Computed values

compound	symmetry	case	functional	result	measured
Li1 N2 Y1 Zn1	P3m1	element: Zn	r2SCAN, harmonic	ratio of the lowest phonon gap's upper edge to its lower (1 if there is no gap) by r2SCAN 1.08; zero-point energy by r2SCAN 63.8 meV per atom; vibrational entropy at 298 K by r2SCAN 95.5 J/(mol K); mean frequency of Zn's vibrations by r2SCAN 169 cm⁻¹; mean force constant of Zn by r2SCAN 137 N/m; root-mean-square displacement of Zn along one axis at 0 K by r2SCAN 0.0421 Å	-
cobalt(IV) oxide (CoO2)	Pnnm	double counting: following, kelvin: 600	PBEsol+DMFT at 600 K	magnetic ions' share of the states at the poorer edge of the gap by DMFT, taken as 0 if there is no gap or a wide band sets it 0.0 %; electronic heat capacity coefficient by DMFT 18.9 mJ/(mol K²)	-
D022 HfGa3	-	element: Ga	PBEsol, harmonic	ratio of the lowest phonon gap's upper edge to its lower (1 if there is no gap) by PBEsol 1; zero-point energy by PBEsol 26.4 meV per atom; vibrational entropy at 298 K by PBEsol 146.8 J/(mol K); harmonic heat capacity at 298 K by PBEsol 95.6 J/(mol K); mean frequency of Ga's vibrations by PBEsol 147 cm⁻¹; root-mean-square displacement of Ga along one axis at 298 K by PBEsol 0.091 Å	-
LiCu2Al	Fm-3m	-	DFT-PBEsol	lowest optical phonon at the zone centre (negative if imaginary) 135.7 cm⁻¹; mean linear thermal expansion coefficient at 300 K 17.68 10⁻⁶/K; mean Grüneisen parameter at 300 K 1.732; heat capacity at constant pressure at 300 K 90.76 J/(mol K); entropy at 298.15 K 111.80 J/(mol K)	-
CaAg2Ge2	I4/mmm	element: Ca	a learned potential, harmonic, on a structure that the potential relaxed and DFT didn't	ratio of the lowest phonon gap's upper edge to its lower (1 if there is no gap) by a learned potential 1.34; zero-point energy by a learned potential 24.3 meV per atom; vibrational entropy at 298 K by a learned potential 197.0 J/(mol K); mean frequency of Ca's vibrations by a learned potential 144 cm⁻¹; root-mean-square displacement of Ca along one axis at 298 K by a learned potential 0.107 Å	-
CuAu-ordered InGaSb2	P-4m2	-	DFT-PBEsol	mean linear thermal expansion coefficient at 300 K 6.053 10⁻⁶/K; mean Grüneisen parameter at 300 K 0.670; heat capacity at constant pressure at 300 K 96.40 J/(mol K); entropy at 298.15 K 166.84 J/(mol K)	-
Ag2 Al1 Sc1	Fm-3m	-	DFT-PBEsol	lowest optical phonon at the zone centre (negative if imaginary) 98.64 cm⁻¹; mean linear thermal expansion coefficient at 300 K 14.70 10⁻⁶/K; mean Grüneisen parameter at 300 K 2.057; heat capacity at constant pressure at 300 K 98.24 J/(mol K); entropy at 298.15 K 150.04 J/(mol K)	-
calcium carbodiimide (CaCN2)	I4/mcm	-	a learned potential, harmonic, on a structure that the potential relaxed and DFT didn't	ratio of the lowest phonon gap's upper edge to its lower (1 if there is no gap) by a learned potential 1.57; zero-point energy by a learned potential 102.4 meV per atom; vibrational entropy at 298 K by a learned potential 69.2 J/(mol K)	CaCN2 (F5_1, R-3m): standard entropy 81.6 J/(mol K) (298 K)
Al1 B3 P4	P-43m	-	PET-OMAD-S (machine-learned potential)	mean linear thermal expansion coefficient at 300 K 3.559 10⁻⁶/K; mean Grüneisen parameter at 300 K 0.680; heat capacity at constant pressure at 300 K 137.60 J/(mol K); entropy at 298.15 K 110.72 J/(mol K)	-
Ca1 Cu2 Si2	I4/mmm	-	PET-OMAD-S (machine-learned potential)	lowest optical phonon at the zone centre (negative if imaginary) 120.6 cm⁻¹; mean linear thermal expansion coefficient at 300 K 14.41 10⁻⁶/K; mean Grüneisen parameter at 300 K 1.736; heat capacity at constant pressure at 300 K 115.15 J/(mol K); entropy at 298.15 K 139.55 J/(mol K)	-
NbFeSb	F-43m	at 6 GPa	DFT-PBEsol	lowest optical phonon at the zone centre (negative if imaginary) 224.1 cm⁻¹; mean linear thermal expansion coefficient at 300 K 5.594 10⁻⁶/K; mean Grüneisen parameter at 300 K 1.556; heat capacity at constant pressure at 300 K 68.34 J/(mol K); entropy at 298.15 K 80.22 J/(mol K)	NbFeSb (F-43m) at ambient pressure: linear thermal expansion coefficient 8 10⁻⁶/K (powder, 300 to 1073 K, high-temperature XRD in He)
B1 Bi3 Th5	P6_3/mcm	-	PBEsol, quasi-harmonic to first order, at constant pressure, with the electrons' part, if any	heat capacity at constant pressure at 300 K by PBEsol 223.2 J/(mol K)	-
CsPaO3	Fd-3m	-	PBEsol, harmonic, at constant volume	harmonic heat capacity at 298 K by PBEsol 108.5 J/(mol K)	-
ordered Sn0.375Ge0.625	P-43m	-	DFT-PBEsol	heat capacity at constant pressure at 300 K 23.73 J/(mol K); entropy at 298.15 K 37.31 J/(mol K)	-
ordered Hf0.2Zr0.8C	I4/m	-	PBEsol, quasi-harmonic to first order, at constant pressure, with the electrons' part, if any	heat capacity at constant pressure at 300 K by PBEsol 38.6 J/(mol K)	-
potassium fluoride (KF)	Fm-3m	-	DFT-PBEsol	mean linear thermal expansion coefficient at 300 K 32.60 10⁻⁶/K; mean Grüneisen parameter at 300 K 1.581; heat capacity at constant pressure at 300 K 49.40 J/(mol K); entropy at 298.15 K 66.34 J/(mol K)	linear thermal expansion coefficient 34.8 10⁻⁶/K (300 K), Grüneisen parameter 1.48 (expansion), heat capacity 48.4 J/(mol K) (273 K), standard entropy 66.57 J/(mol K) (298 K)
fergusonite lanthanum orthoniobate (LaNbO4)	-	-	PET-OMAD-S (machine-learned potential)	lowest optical phonon at the zone centre (negative if imaginary) 82.52 cm⁻¹; mean linear thermal expansion coefficient at 300 K 6.995 10⁻⁶/K; mean Grüneisen parameter at 300 K 1.020; heat capacity at constant pressure at 300 K 120.90 J/(mol K); entropy at 298.15 K 137.58 J/(mol K)	linear thermal expansion coefficient 16 10⁻⁶/K (polycrystal, 100% dense, 323 to 773 K, dilatometry)
CdI2-type zirconium(IV) telluride (ZrTe2)	-	-	r2SCAN+D4, harmonic	vibrational entropy at 298 K by r2SCAN 127.5 J/(mol K); lowest phonon among the waves that double the cell (negative if imaginary) by r2SCAN 22 cm⁻¹; ratio of the lowest phonon gap's upper edge to its lower (1 if there is no gap) by r2SCAN 1; highest phonon at Γ without the LO shift by r2SCAN 213 cm⁻¹; lowest optical phonon at Γ (negative if imaginary) by r2SCAN 103 cm⁻¹; mean phonon frequency by r2SCAN 112 cm⁻¹	standard entropy 124.2 J/(mol K) (298.15 K, low-temperature calorimetry)
ordered Ga0.5Al0.5P	P-4m2	-	DFT-PBEsol	lowest optical phonon at the zone centre (negative if imaginary) 89.94 cm⁻¹; mean linear thermal expansion coefficient at 300 K 3.967 10⁻⁶/K; mean Grüneisen parameter at 300 K 0.587; heat capacity at constant pressure at 300 K 42.54 J/(mol K); entropy at 298.15 K 47.50 J/(mol K)	-
claudetite (As2O3)	P21/c	-	r2SCAN+rVV10, harmonic, at constant volume	harmonic heat capacity at 298 K by r2SCAN 94.5 J/(mol K)	heat capacity 97 J/(mol K) (claudetite, 298 K)
Ba2CuWO6	I4/mmm	-	harmonic phonons (r2SCAN, with PBE+U's Born charges)	vibrational entropy at 298 K by r2SCAN 243 J/(mol K); lowest phonon among the waves that double the cell (negative if imaginary) by r2SCAN 64 cm⁻¹; highest phonon at Γ without the LO shift by r2SCAN 820 cm⁻¹; mean phonon frequency by r2SCAN 301 cm⁻¹; zero-point energy by r2SCAN 56.1 meV per atom; most imaginary phonon (negative, or 0 if there is none) by r2SCAN 0 cm⁻¹	Ba2CuWO6 (I4/m): highest zone-centre phonon 836.5 cm⁻¹ (polycrystal, 295 K, Raman)
CeCr2B6	Immm	-	PBEsol, harmonic	ratio of the lowest phonon gap's upper edge to its lower (1 if there is no gap) by PBEsol 1.04; zero-point energy by PBEsol 93.8 meV per atom; vibrational entropy at 298 K by PBEsol 108.9 J/(mol K)	-
calciotantite (CaTa4O11)	-	at: M	r2SCAN, harmonic	ratio of the lowest phonon gap's upper edge to its lower (1 if there is no gap) by r2SCAN 1.03; zero-point energy by r2SCAN 69.5 meV per atom; vibrational entropy at 298 K by r2SCAN 310 J/(mol K); lowest phonon at M (negative if imaginary) by r2SCAN 49 cm⁻¹	-
corundum-type indium sulphide (In2S3)	-	-	PBEsol, harmonic, at constant volume	harmonic heat capacity at 298 K by PBEsol 115.0 J/(mol K)	In2S3 (I41/amd): heat capacity 118 J/(mol K) (298.15 K)